## Li3P7 in P212121
r²SCAN results
cell volume per atom: 19.7 Å³/atom

## PbZrO3 in Imma, orthorhombic
r²SCAN results
cell volume per atom: 14.2 Å³/atom
measured: PbZrO3 (Pbam): volume 14.27 Å³/atom (100 K, diffraction)

## Ba2N6BrCl in Pm, monoclinic
LAK results
remark: doubtful
hole effective mass mh* harmonically averaged over directions: 7.510 m_e

## Pt5Pd in Cmmm, orthorhombic
PBEsol results
bulk modulus B0: 275 GPa

## Li2HfCl6 in R-3, rhombohedral, -2% uniaxial strain along [11-20]
PET-OMat-S+D3(BJ) (machine-learned potential) results
wavenumber of the lowest-lying optical phonon at the Brillouin zone centre (negative if imaginary): 87.85 cm⁻¹

## AlSiP3 in Pnma, orthorhombic
r²SCAN results
mean force-constant self-term for Al: 120 N/m
mean force-constant self-term for Si: 245 N/m
mean force-constant self-term for P: 203 N/m

## Mg2GeO4 in Fd-3m
GW (G0W0 from r2SCAN) results
calculated Eg^dir: 6.56 eV
quasiparticle weight at the valence band maximum: 0.80
Z(CBM): 0.85
calculated band gap including spin-orbit coupling: 6.56 eV
calculated minimum direct band gap with spin-orbit coupling: 6.56 eV
measured: Mg2GeO4 (spinel, Fd-3m): optical gap 5.1 eV (film, spectroscopic ellipsometry)

## Sc8As3Te4S in R-3m, rhombohedral
r²SCAN results
formation energy: -1.55 eV per atom

## Heusler Fe2TiSi, holes
r2SCAN with spin–orbit coupling results
remark: The undoped crystal's own electrons and holes change the coefficient by 10 μV/K or more up to 10¹⁸ per cm³ at 600 K and up to 10¹⁹ at 900 K, and the second set's often at heavier doping and lower temperature too. Those values hang on the gap, and on giving electrons and holes the same relaxation time
S (600 K, doping 1e+18 cm⁻³): 590 μV/K
S (600 K, doping 1e+19 cm⁻³): 424 μV/K
S (600 K, doping 1e+20 cm⁻³): 237 μV/K
S (600 K, doping 1e+21 cm⁻³): 113 μV/K

## crystalline AlCu on amorphous HfO2
r2SCAN with HSE06 band edges results
remark: a learned potential made the glass; doubtful
Schottky barrier to the valence band: 4.291 eV

## RuGa2 in Fddd
HSE06 results
remark: without LO-TO splitting
highest-frequency Γ mode without LO–TO splitting: 296 cm⁻¹

## Sc4MgIr2Ga in R-3m
r²SCAN results
bulk modulus B0: 118 GPa